We ran HISS on MgSrCu2 in P63/mmc (on the lattice of MgLaCu2) and found that its calculated band-gap energy is 0.0 eV.

We ran DFT-r2SCAN on barium niobium nitride (Ba<sub>2</sub>NbN<sub>3</sub>) in C2/c, No. 15 and found that its calculated band-gap energy is 2.3 eV.

When cesium iron plutonium selenide (CsFePuSe<sub>3</sub>) in Cmcm, No. 63 is calculated with r²SCAN+rVV10, the calculated band-gap energy is 0.0 eV.

We ran DFT-HSE06 on lithium oxide (LiO<sub>3</sub>) in Imm2, No. 44 and found that its calculated band-gap energy is 3.2 eV.

In the lab, La3Ga5SnO14 (P321) shows a band gap of 4.6 eV (UV-vis absorption edge). We ran DFT-HSE06 on lanthanum gallium tin oxide (La<sub>3</sub>Ga<sub>5</sub>SnO<sub>14</sub>) in P321, No. 150 and found that its calculated band-gap energy is 5.2 eV.

When In2BiAs in I-42d is calculated with DFT-HSE06, the calculated band-gap energy is 0.0 eV.

We ran DFT-r2SCAN on barium tungsten fluoride (BaWF<sub>6</sub>) in R-3m, No. 166 (same cell size and shape as BaPbF<sub>6</sub>) (remark: doubtful: the gap is so narrow that the bands may be crossed or inverted) and found that its calculated band-gap energy is 0.1 eV.

When CoNi in P4/nmm (4 + 4 superlattice) is calculated with DFT-r2SCAN, the calculated band-gap energy is 0.0 eV.

We ran DFT-HSE06 on potassium nickel neptunium selenide (K<sub>2</sub>Ni<sub>2</sub>NpSe<sub>4</sub>) in C2/m, No. 12 and found that its calculated band-gap energy is 0.0 eV.

When the Sr-Mg-Ag-In compound SrMg<sub>4</sub>AgIn<sub>2</sub> in R-3m, No. 166 is calculated with DFT-r2SCAN, the calculated band-gap energy is 0.0 eV.

We ran DFT-r2SCAN on Cl2 Cs2 F4 Rh1 in I4/mmm, #139 and found that its calculated band-gap energy is 0.5 eV.

In experiments on unstrained AuSn (B8_1, P63/mmc), the band gap is 0 eV (a metal, no gap). We ran LAK on yuanjiangite (AuSn) (biaxially strained by +2% in the (0001) plane, cell otherwise fixed) and found that its calculated band-gap energy is 0.0 eV.

We ran DFT-HSE06 on Cd(NH<sub>3</sub>)<sub>2</sub>S in C2/c, No. 15 and found that its calculated band-gap energy is 2.9 eV.

We ran DFT-HSE06 on barium nickel iron fluoride (BaNiFeF<sub>7</sub>) in Cc, No. 9 and found that its calculated band-gap energy is 3.6 eV.

We ran DFT-HSE06 on ScVF6 in Fm-3m and found that its calculated band-gap energy is 3.6 eV.

We ran DFT-HSE06 on Ba<sub>3</sub>PbCl<sub>4</sub>F<sub>4</sub> in P4mm, No. 99 and found that its calculated band-gap energy is 5.5 eV.